compound & space group & system & experiment & method & remark & result \\
\hline
Ti$_2$BN & Cmcm, No. 63 & +1.5% shear strain between [100] and [010] & - & r²SCAN & - & lowest zone-center optical phonon frequency (negative if imaginary) 181.3 1/cm \\
Te-Ge-Sb glass (14 at.% Ge and 5 at.% Sb, balance Te) & - & - & - & r2SCAN+rVV10 & a learned potential made the glass; this method failed its lab check; its conductivities tend to be low & thermal conductivity at 100 K from Allen-Feldman theory 0.126 W/m-K; thermal conductivity at 150 K from Allen-Feldman theory 0.130 W/m-K; thermal conductivity at 200 K from Allen-Feldman theory 0.132 W/m-K; thermal conductivity at 250 K from Allen-Feldman theory 0.132 W/m-K; thermal conductivity at 400 K from Allen-Feldman theory 0.133 W/m-K; thermal conductivity at 500 K from Allen-Feldman theory 0.133 W/m-K \\
In$_3$AsS$_2$ & Immm, No. 71 & - & - & HSE06 & - & calculated E$_{gap}$ 0.0 eV \\
beta-AgI & P63mc & on the r2SCAN+rVV10 structure & band gap 2.8 eV & HSE06 & - & calculated E$_{gap}$ 2.5 eV \\
Ca2Cu2O5 & Pna21 & - & - & r²SCAN & - & elastic constant C$_{11}$ 120 GPa; elastic constant C$_{12}$ 25.8 GPa; elastic constant C$_{13}$ 65.5 GPa; elastic constant C$_{22}$ 95.9 GPa; elastic constant C$_{23}$ 44.4 GPa; elastic constant C$_{33}$ 191 GPa \\
FeAs$_4$ & C222$_1$, No. 20 & - & - & r²SCAN & - & formation energy relative to the convex hull 30 meV atom⁻¹; atomization energy per atom 3.28 eV/atom; density 6.73 g/cm^3 \\
Sr$_4$SnSe$_5$ & I4, No. 79 & at 600 K & - & r2SCAN+rVV10 & - & 100 × F$_{cubic}$/F$_{harmonic}$ at classical thermal displacements 29; Γ$_{4ph}$ as a percentage of Γ$_{total}$ for heat-carrying phonons 25; off-diagonal contribution to lattice thermal conductivity in percent 25 \\
Cd2MnS3 & P63mc & +2% biaxial strain in the (11-20) plane & - & PBEsol & not the ground state; without LO-TO splitting & ω$_{max}$(Γ) 315 1/cm \\